Calculated properties

With DFT-r2SCAN, we obtain for the (110) surface of orthorhombic NiRu3 in No. 36 (13.5 Å thick layer) a mean density of states in a window of roughly ±0.2 eV centred on EF of 1.250 states/eV per atom.

Calculations on a freestanding sheet of VAlTe4 (under an in-plane biaxial strain of +0.8%) with DFT-PBEsol yield a mean density of states in a window of roughly ±0.2 eV centred on EF of 0.577 states/eV per atom, a spin polarization around the Fermi energy of 44.32 %, a max. atomic spin moment ms of 0.952 μB, a strain-induced change in total energy of 0.870 meV/atom and a mean in-plane 2D stress (positive = tensile) of 0.567 N/m.

Calculations on AlB2-type magnesium diboride in No. 191 with DFT-r2SCAN yield a mean density of states in a window of roughly ±0.2 eV centred on EF of 0.219 states/eV per atom, a mean carrier speed at the Fermi energy of 8.732 10⁵ m/s, a polarization-averaged intraband plasma energy of 7.114 eV, an ωp (basal plane) of 7.264 eV, a ħω_p,c of 6.803 eV and a mean ρ0 × λ over crystal directions of 9.266 10⁻¹⁶ Ω m². In experiments on it, the plasma energy is 6.3 eV (in the basal plane, 295 K, ellipsometry and reflectivity) and the plasma energy is 6.3 eV (roughly, along c, from the spectral weight below 1.7 eV, at room temperature, by ellipsometry and reflectivity, on a single crystal).

With DFT (LDA), we obtain for the (0001) surface of rhombohedral elemental antimony (11.0 Å thick layer) (remark: doubtful: the k-mesh, or the interpolation on it, may be too coarse) a mean density of states in a window of roughly ±0.2 eV centred on EF of 0.077 states/eV per atom.

Calculations on tetragonal HfTi2C3 in No. 139 (at the lattice parameters of Ti2VC3) with DFT-PBEsol yield a mean density of states in a window of roughly ±0.2 eV centred on EF of 0.124 states/eV per atom.

With DFT-r2SCAN, we obtain for cubic InNi3N in No. 221 a mean density of states in a window of roughly ±0.2 eV centred on EF of 0.323 states/eV per atom, a polarization-averaged intraband plasma energy of 3.011 eV and a mean ρ0 × λ over crystal directions of 20.80 10⁻¹⁶ Ω m².

Calculations on PtAl in I41/amd with PBE+SOC yield a mean density of states in a window of roughly ±0.2 eV centred on EF of 0.201 states/eV per atom and a mean carrier speed at the Fermi energy of 9.437 10⁵ m/s.

With DFT-PBE, we obtain for tetragonal Ru2LaP2 in No. 139 a mean density of states in a window of roughly ±0.2 eV centred on EF of 0.529 states/eV per atom.